Simulation summary

According to r2SCAN, LiMgBN2 (I-4m2, No. 119) has a magnetic moment of 0.00 μB per atom.
At the HSE06 level, Ca6La6O3(BO3)8 (P-62m, No. 189) shows a calculated least direct gap of 6.87 eV.
At the PBEsol level, cubic Laves phase LaAl2 (Fd-3m) shows a volume of 21.8 Å³ per atom.
At the PBEsol level, Si (C2/m) (+3.6% uniaxial strain along [100]) shows a calculated band gap of 0.23 eV. When unstrained Si (diamond structure, Fd-3m) is measured, the band gap is 1.12 eV.
According to r2SCAN, delafossite LaCuO2 (temperature: 300) has a share of the lattice thermal conductivity that is tunnelling between modes at 300 K by the Boltzmann equation in r2SCAN of 1 % and a share of the heat-carrying phonons' scattering that is by four-phonon collisions at 300 K by the Boltzmann equation in r2SCAN of 18 %.
According to r2SCAN, Li4MgAs2 (R-3m) has a formation energy of -0.79 eV per atom.
At the PBEsol level, CrB-type NiB (-3.6% (100) biaxial strain, out-of-plane dimension fixed) shows a mean distance to the nearest neighbour of 1.865 Å, a shortest distance from B to its first shell of neighbours of 1.735 Å and a longest distance from B to its first shell of neighbours of 1.735 Å.
According to PBEsol, MgAl2O4 spinel (Fd-3m, No. 227) ((001) plane strained biaxially by -3%) has a calculated smallest direct gap of 5.462 eV.
According to r2SCAN+rVV10, averaged at 300 K, CrTe2I (Cmcm, No. 63) has a mean hole mass of 0.41 mₑ.
According to PET-OMat-S (machine-learned potential), A15 Nb3Ga has a volume of 17.5 Å³ per atom. In the lab, it shows a volume of 17.21 Å³/atom (diffraction).
At the HSE06 level, Te2SO7 (Pmn2_1, No. 31) shows a calculated least direct gap of 4.40 eV.
According to PBEsol, TiTaC2 (P4/mmm) (on the lattice of ZrTaC2) has a mean distance to the nearest neighbour of 2.263 Å and a mean distance from the Ti site to its 6 nearest neighbours of 2.272 Å.
According to RPBE, Sn_Sb (site 1 of 2) in Ga3AsSb2 (P3m1, No. 156) (substitution level 1/8) has a density of states within about 0.4 eV of the Fermi level of 0.129 states/eV per atom.
At the r2SCAN level, Li2RhSi (F-43m) shows a mean absorption of a small sphere in water from 700 to 1350 nm of 3.0 μm² per μm³ and a mean absorption of a small sphere in water from 400 to 700 nm of 27.8 μm² per μm³.
According to PBEsol, ZrAg2Zn (Fm-3m, No. 225) has a density of 8.988 g/cm³, a mean distance to the nearest neighbour of 2.816 Å, a lattice constant a of 6.504 Å and a mean distance from the Ag site to its 8 nearest neighbours of 2.816 Å.
At the r2SCAN level, ScNbOs2 (Fm-3m, No. 225) shows a density of 13.36 g/cm³, a cohesive energy of 7.19 eV/atom and a states at Fermi level of 0.12 per eV per atom.